Measured properties

When Ca (hcp, P63/mmc, 2 atoms per cell) is measured, the volume of the conventional unit cell is 89.98 Å³, or 44.99 Å³ per atom.
When Li2C2 (Immm, 8 atoms per cell, single crystal, powder X-ray diffraction) is measured, the volume of the conventional unit cell is 96.18 Å³, or 12.02 Å³ per atom.
Researchers measured UTl3Cu4Se6 (P21/c, 56 atoms per cell, 100 K, diffraction) and found that its volume of the conventional unit cell is 1297 Å³, or 23.15 Å³ per atom.
Researchers measured Re (hcp, P63/mmc, 2 atoms per cell, X-ray diffraction) and found that its volume of the conventional unit cell is 29.17 Å³, or 14.59 Å³ per atom.